First-principles data

Formula  Symmetry  System  measured  Functional  Result
YbBO3  R-3c  at 600 K  -  r²SCAN  lattice thermal conductivity 3.0 W/(m K); isotopically pure lattice thermal conductivity 3.1 W/(m K); lattice thermal conductivity in 100 nm grains 2.3 W/(m K); lattice thermal diffusivity 0.95 mm²/s; isochoric heat capacity 3.11 MJ/(m³ K); heat capacity weighted anharmonic linewidth percent of frequency 4.2
CaAu$_2$F$_8$  I422, #97  at 600 K  -  r²SCAN  lattice thermal conductivity (a) 1.1 W/(m K); lattice thermal conductivity (b) 1.1 W/(m K); lattice thermal conductivity (c) 1.6 W/(m K)
MgZn3O4  Cm  at 600 K  -  r²SCAN  lattice thermal conductivity 12 W/(m K); isotopically pure lattice thermal conductivity 13 W/(m K); lattice thermal conductivity in 100 nm grains 7.9 W/(m K); lattice thermal diffusivity 3.7 mm²/s; isochoric heat capacity 3.28 MJ/(m³ K); heat capacity weighted anharmonic linewidth percent of frequency 2.3
SmScO$_3$ (samarium scandium oxide)  Pnma, #62  at 300 K  -  r²SCAN  lattice thermal conductivity 4.5 W/(m K); isotopically pure lattice thermal conductivity 4.6 W/(m K); lattice thermal conductivity in 100 nm grains 2.9 W/(m K); lattice thermal diffusivity 1.7 mm²/s; isochoric heat capacity 2.60 MJ/(m³ K); heat capacity weighted anharmonic linewidth percent of frequency 2.6
ZnWO$_4$ (zinc tungsten oxide)  C2/c, #15  at 300 K  ZnWO4 (P2/c): thermal conductivity 4.76 W/(m K) (along a, 300 K, steady-state longitudinal heat flow)  r²SCAN+rVV10  lattice thermal conductivity 6.0 W/(m K); isotopically pure lattice thermal conductivity 6.0 W/(m K); lattice thermal conductivity in 100 nm grains 4.2 W/(m K); lattice thermal diffusivity 2.3 mm²/s; isochoric heat capacity 2.60 MJ/(m³ K); heat capacity weighted anharmonic linewidth percent of frequency 2.5
Ga$_7$Te$_{10}$  R32, #155  at 600 K  -  r²SCAN+rVV10  lattice thermal conductivity 0.62 W/(m K); isotopically pure lattice thermal conductivity 0.62 W/(m K); lattice thermal conductivity in 100 nm grains 0.43 W/(m K); lattice thermal diffusivity 0.48 mm²/s; isochoric heat capacity 1.30 MJ/(m³ K); heat capacity weighted anharmonic linewidth percent of frequency 2.8
BaLa$_2$Se$_4$  I-42d, #122  at 300 K  -  r²SCAN+rVV10  lattice thermal conductivity (a) 1.4 W/(m K); lattice thermal conductivity (b) 1.4 W/(m K); lattice thermal conductivity (c) 1.5 W/(m K)
BaFe(SeO$_4$)$_2$  P-1, #2  at 600 K  -  r²SCAN+U  lattice thermal conductivity 1.2 W/(m K); isotopically pure lattice thermal conductivity 1.2 W/(m K); lattice thermal conductivity in 100 nm grains 1.1 W/(m K); lattice thermal diffusivity 0.45 mm²/s; isochoric heat capacity 2.70 MJ/(m³ K); heat capacity weighted anharmonic linewidth percent of frequency 7.2